Simulation summary

Q: What does r2SCAN give for tetragonal Sc-Ir-Ga compound ScIr$_{2}$Ga [P4/mmm]?
A: The main component V$_{zz}$ of the EFG tensor at Sc is 1.77 ×10²¹ V/m², the electric field gradient asymmetry η at the scandium nucleus is 0.00, the absolute value of eQV_zz/h at the scandium nucleus is 9.42 MHz, the highest nuclear quadrupole resonance frequency of scandium is 2.02 MHz, the main component V$_{zz}$ of the EFG tensor at Ga is -3.08 ×10²¹ V/m² and the electric field gradient asymmetry η at the gallium nucleus is 0.00.

Q: What does r2SCAN+rVV10 give for P6$_{3}$/mmc MgMoN$_{2}$(0001) covered by P2$_{1}$ HfZrO$_{4}$(102) [ferroelectric hafnia (210)]?
A: The W$_{sep}$ is 3.15 J/m², the smallest cross-interface atomic separation is 1.92 angstrom and the interface dipole potential is 0.31 eV.

Q: What does r2SCAN give for cubic In$_{7}$GeIrO$_{8}$ [F-43m]?
A: The single-axis rms displacement u$_{rms}$ (In, 298 K) is 0.081 angstrom, the single-axis rms displacement u$_{rms}$ (Ge, 298 K) is 0.066 angstrom, the single-axis rms displacement u$_{rms}$ (Ir, 298 K) is 0.059 angstrom and the single-axis rms displacement u$_{rms}$ (O, 298 K) is 0.082 angstrom.

Q: What does r2SCAN+rVV10 with HSE06 band edges give for Fd-3m ZnGa$_{2}$O$_{4}$(111)/Pnnm InS(101)?
A: The VBO (ZnGa$_{2}$O$_{4}$ − InS) is -2.21 eV and the CBO (ZnGa$_{2}$O$_{4}$ − InS) is 0.322 eV.

Q: What does r2SCAN+rVV10 give for trigonal cesium thorium chloride Cs$_{2}$ThCl$_{6}$ [P-3m1]?
A: The volume per atom is 32.7 Å^3/atom.
As measured, Cs2ThCl6 (P-3m1) has a volume of 33.68 Å³/atom (diffraction).

Task: estimate the r2SCAN+rVV10 result for monoclinic C$_{10}$H$_{12}$F$_{4}$I$_{2}$N$_{2}$O$_{2}$ [P2$_{1}$/c].
Answer: Bader volume averaged over C sites 8.1 Å³, Bader volume averaged over H sites 6.6 Å³, Bader volume averaged over O sites 15.2 Å³, Bader volume averaged over N sites 9.6 Å³, Bader volume averaged over I sites 46.6 Å³ and Bader volume averaged over F sites 14.1 Å³

Task: estimate the r2SCAN+rVV10 result for monoclinic C$_{5}$H$_{7}$AgO$_{2}$ [P2$_{1}$/c].
Answer: band gap pressure coefficient -68.3 meV/GPa, theoretical band gap volume deformation potential 1.30 eV, theoretical V(∂E$_{g}$^dir/∂V) 1.04 eV and incompressibility K 19.1 GPa

Q: What does r2SCAN give for hexagonal La-Rh-Zn compound LaRh$_{2}$Zn$_{3}$ [P6/mmm]?
A: The zinc 3d occupation number per atom is 10 and the band center ε_3d − E$_{F}$ of occupied Zn states is -7.29 eV.

Q: What does r2SCAN give for tetragonal RaLaCuO$_{5}$B [P4bm]?
A: The electron band mass is 0.97 mₑ.

Task: estimate the r2SCAN result for a Eu dopant on a Sr site in tetragonal Sr-La compound SrLa$_{4}$ [I4/mmm] (1-in-5 replacement).
Answer: DOS spin polarization near E$_{F}$ 24.13 %, M$_{tot}$ per cell 5.542 μB and maximum atom-resolved spin moment 7.558 μB

Task: estimate the r2SCAN result for La2IrPt [Amm2].
Answer: average interband dielectric loss factor ε″ over the 800–2500 nm band 15

Task: estimate the HSE06 + spin-orbit coupling result for holes in β-GaS [P63/mmc].
Answer: Seebeck coefficient (1e+18 cm⁻³ doping, 300 K) 497 μV K⁻¹, Seebeck coefficient (1e+19 cm⁻³ doping, 300 K) 301 μV K⁻¹ and Seebeck coefficient (1e+20 cm⁻³ doping, 300 K) 124 μV K⁻¹

Q: What does r2SCAN+rVV10 give for I4/mcm Nb5Si3(100) on I4/mcm Ir3Si(001)?
A: The W$_{sep}$ is 5.76 J/m², the smallest cross-interface atomic separation is 2.37 angstrom and the work function of Nb$_{5}$Si$_{3}$ minus that of Ir$_{3}$Si is -0.78 eV.

Task: estimate the r2SCAN+D3(BJ) result for orthorhombic ordered InOCl$_{0.5}$Br$_{0.5}$ [Pmm2].
Answer: lattice parameter a 3.585 angstrom, b lattice parameter 4.069 angstrom, c lattice constant 8.408 angstrom, mass density 5.104 g/cc, average nearest-neighbor distance ⟨d$_{NN}$⟩ 2.288 angstrom and average distance from In to its 4 nearest neighbors 2.187 angstrom

Task: estimate the PBE+D3 result for wurtzite CdS [P63mc] (remark: the highest of several in any direction).
Answer: LO phonon frequency at Γ 291 cm-1
In experiments on CdS (P63mc), the zone-centre LO phonon is 306 cm⁻¹ (wurtzite, A1).

Q: What does PBEsol+D3(BJ) give for orthorhombic ordered Ga$_{0.25}$Al$_{0.75}$As$_{0.25}$Sb$_{0.75}$ [Amm2] (at a pressure of 4 GPa)?
A: The volume per atom is 25.2 Å^3/atom.